Calculated properties

PET-OMAD-S (machine-learned potential) gives alpha-NbPd3 a 298.15 K entropy of 136.88 J/(mol K). PBEsol predicts that InGaN2 in R-3m has a softest optical mode frequency at q = 0 (negative if unstable) of 126.4 1/cm, a mean linear expansion coefficient α at 300 K of 13.15 ppm/°C, a basal-plane linear expansion coefficient α⊥ at 300 K of 13.88 ppm/°C, a CTE ∥ c at 300 K of 11.70 ppm/°C, an average Grüneisen parameter at 300 K of 2.502 and a molar heat capacity at constant pressure and 300 K of 85.68 J/(mol K). PBEsol predicts that Sn3Se2Te in P-3m1 has a softest optical mode frequency at q = 0 (negative if unstable) of 30.28 1/cm, a mean linear expansion coefficient α at 300 K of 20.99 ppm/°C, a basal-plane linear expansion coefficient α⊥ at 300 K of 22.09 ppm/°C, a CTE ∥ c at 300 K of 18.80 ppm/°C, an average Grüneisen parameter at 300 K of 2.264 and a molar heat capacity at constant pressure and 300 K of 153.60 J/(mol K). Experimentally, NiSb (P63/mmc) has a standard entropy of 78.3 J/(mol K) (γ, 298 K). PET-OMAD-S (machine-learned potential) gives breithauptite (NiSb) a 298.15 K entropy of 69.94 J/(mol K). PBEsol, harmonic gives BiZnO2I in P4mm an ω_upper/ω_lower for the first phonon band gap (PBEsol, 1 if none) of 1, a ZPE (PBEsol) of 40.3 meV atom⁻¹, a S_vib (298 K, PBEsol) of 161.0 J/(mol K) and an isochoric heat capacity at T = 298 K from harmonic lattice dynamics (DFT-PBEsol) of 110.5 J/(mol K). PET-OMAD-S (machine-learned potential) predicts that rock-salt LaAs in Fm-3m has a mean linear expansion coefficient α at 300 K of 12.50 ppm/°C, an average Grüneisen parameter at 300 K of 2.009, a molar heat capacity at constant pressure and 300 K of 49.94 J/(mol K) and a 298.15 K entropy of 90.08 J/(mol K). In experiments on NaN3 (R-3m), the standard entropy is 96.86 J/(mol K) (298 K). PBEsol, harmonic gives sodium nitride (NaN3) in I4/mcm (element: Na) an ω_upper/ω_lower for the first phonon band gap (PBEsol, 1 if none) of 2.3, a ZPE (PBEsol) of 92.5 meV atom⁻¹, a S_vib (298 K, PBEsol) of 100.0 J/(mol K), a Na-projected mean phonon frequency from PBEsol of 133 1/cm and a mean force constant of Na (PBEsol) of 27 N/m. PBEsol predicts that Sn3Si5 in P-4m2 has a softest optical mode frequency at q = 0 (negative if unstable) of 57.84 1/cm, a mean linear expansion coefficient α at 300 K of 3.981 ppm/°C, an average Grüneisen parameter at 300 K of 0.558, a molar heat capacity at constant pressure and 300 K of 175.60 J/(mol K) and a 298.15 K entropy of 227.92 J/(mol K). PBEsol predicts that intermetallic YHg in Pm-3m has a mean linear expansion coefficient α at 300 K of 13.46 ppm/°C, an average Grüneisen parameter at 300 K of 1.770, a molar heat capacity at constant pressure and 300 K of 51.50 J/(mol K) and a 298.15 K entropy of 100.60 J/(mol K). In the lab, BP (F-43m) at ambient pressure shows a linear thermal expansion coefficient of 2.94 10⁻⁶/K (300 K, handbook value) and a linear thermal expansion coefficient of 3.6 10⁻⁶/K (300 K). In the lab, BP (cubic, F-43m) at ambient pressure shows a heat capacity of 29.6 J/(mol K). In the lab, BP (zincblende, F-43m) at ambient pressure shows a linear thermal expansion coefficient of 3.65 10⁻⁶/K. LDA gives wurtzite BP (at 16 GPa) a softest optical mode frequency at q = 0 (negative if unstable) of 205.5 1/cm, a mean linear expansion coefficient α at 300 K of 1.669 ppm/°C, a basal-plane linear expansion coefficient α⊥ at 300 K of 1.603 ppm/°C, a CTE ∥ c at 300 K of 1.801 ppm/°C, an average Grüneisen parameter at 300 K of 0.544 and a molar heat capacity at constant pressure and 300 K of 27.16 J/(mol K). PBEsol, quasi-harmonic to first order, at constant pressure gives zircon-type ThGeO4 a heat capacity at constant pressure at 300 K by PBEsol of 116.4 J/(mol K). a learned potential, quasi-harmonic to first order, at constant pressure, on a structure that the potential relaxed and DFT didn't gives Li7Cr2O6F3 in C2/m a molar heat capacity Cp at 300 K using a machine-learning force field of 353 J/(mol K). a learned potential, harmonic, at constant volume, on a structure that the potential relaxed and DFT didn't gives zirconium hydride (Zr8H9) in F-43m a harmonic heat capacity at 298 K by a learned potential of 218 J/(mol K). a learned potential, harmonic, at constant volume, on a structure that the potential relaxed and DFT didn't gives intermetallic Cs6Cu7Cd8Bi31 in R3 (element: Cs) a harmonic heat capacity at 298 K by a learned potential of 1279 J/(mol K). a learned potential, harmonic, at constant volume, on a structure that the potential relaxed and DFT didn't gives sodium beryllium fluoride (Na3BeF5) in P4/nmm a harmonic heat capacity at 298 K by a learned potential of 182.7 J/(mol K). Experimentally, Mg2Ge (Fm-3m) has a linear thermal expansion coefficient of 15 10⁻⁶/K (300 K), a Grüneisen parameter of 1.38 (high-temperature value, thermal expansion), a heat capacity of 69.62 J/(mol K) (300 K) and a standard entropy of 20.67 cal/(mol K) (298 K). PET-OMAD-S (machine-learned potential) gives cubic Mg2Ge a softest optical mode frequency at q = 0 (negative if unstable) of 209.8 1/cm, a mean linear expansion coefficient α at 300 K of 20.59 ppm/°C, an average Grüneisen parameter at 300 K of 1.677, a molar heat capacity at constant pressure and 300 K of 71.82 J/(mol K) and a 298.15 K entropy of 91.80 J/(mol K).